Simulation summary

crystal & symmetry & case & experiment & theory & computed energy band gap [eV] \\
\hline
cubic boron monoarsenide & F-43m, #216 & +2.4% biaxial strain in the (111) plane & unstrained BAs (cubic (zinc blende), F-43m): band gap = 1.82 eV (single crystal, 300 K, UV-visible absorption) & HSE06 & 1.8 \\
antifluorite disodium telluride & - & +1.6% uniaxial strain along [110], other dimensions held & - & SCAN & 2.6 \\
CsCaTaO4 (cesium calcium tantalum oxide) & I-4, #82 & - & - & r2SCAN & 4.6 \\
ScYN2 & R3m & - & - & GW (G0W0@PBE) & 3.0 \\
ordered Na0.5Li0.5WNF4 & P1, #1 & - & - & PBE & 2.4 \\
ordered Cs0.5Na0.5Cl & R-3m, #166 & +3% biaxial strain in the (0001) plane & - & GLLB-SC & 8.9 \\
B3 zinc(II) oxide & - & -2% biaxial strain in the (001) plane & unstrained ZnO (zinc blende, F-43m): band gap = 3.27 eV & PBE0@PBE & 3.2 \\
cadmium(II) chloride & R-3m, #166 & -1.2% biaxial strain in the (0001) plane & unstrained CdCl2 (R-3m): band gap = 6.4 eV (single crystal, near-normal-incidence reflectance) & LDA & 3.2 \\
Ba3InO4F & P-43m, #215 & - & - & HSE06 & 4.2 \\
K2Nb2F11 (potassium niobium fluoride) & I4/mmm, #139 & - & - & HSE06 & 0.0 \\
ordered ZnS0.5Se0.5 & P-4m2, #115 & +1.5% biaxial strain in the (001) plane & - & PBE+D3(BJ) & 1.6 \\
RaThO3 & P4/mbm & - & - & HSE06 & 4.7 \\
Ba2AuSb & Fm-3m & start: r²SCAN & - & GW (G0W0@r2SCAN) & 1.2 \\
TlAgS & C2/m & - & - & HSE06 & 1.1 \\
vanadium dioxide fluoride & Cc, #9 & - & - & HSE06 & 2.9 \\
BiAlSe3 (bismuth aluminum selenide) & Ama2, #40 & - & - & DD-RSH-CAM with spin-orbit coupling & 1.9 \\
KAu(IO3)4 & C2, #5 & - & - & DD-r2SCANH with spin-orbit coupling & 4.7 \\
rutile magnesium difluoride & P42/mnm, #136 & at 6 GPa & MgF2 (P42/mnm) at ambient pressure: band gap = 12.0 eV & PBEsol & 7.2 \\
CsCaP & P4/nmm & - & - & HSE06 & 2.4 \\
cadmium monouranate & Cmmm, #65 & - & - & HSE06 & 3.9 \\
K2NiSiSe4 & P1, #1 & - & - & r2SCAN+rVV10 & 0.9 \\
Y2ZrO5 (yttrium zirconium oxide) & P21/c, #14 & - & - & r2SCAN & 4.5 \\
caesium iodide & Fm-3m, #225 & - & CsI (Pm-3m): band gap = 6.4 eV (host lattice of activated phosphor) & GW (G0W0@PBEsol) & 6.1 \\
LiNbO3-type magnesium metastannate & - & - & MgSnO3 (phase not stated): optical gap = 3.38 eV (film, direct allowed, spray-deposited from 1:1 Mg:Sn solution, annealed at 500 C, Tauc plot) & HSE06 & 4.1 \\
SnP2Se6 & R3, #146 & - & - & HSE06 & 1.2 \\
B1 lithium hydride & - & at 10 GPa & - & HSE06 & 3.9 \\
rubidium hydrogen sulfide & P21/m, #11 & - & - & r2SCAN & 3.6 \\
LuBr3 & R-3 & - & - & HSE06+D3 & 5.1 \\
BiScO2S & P3m1, #156 & - & - & HSE06 & 3.0 \\
antifluorite dilithium selenide & - & -2% biaxial strain in the (111) plane & - & PBE0 & 4.8 \\
potassium tetrahydrogallate & Pnma, #62 & - & - & HSE06 & 6.2 \\
AlB2P3O12 & P1 & - & - & HSE06 & 8.2 \\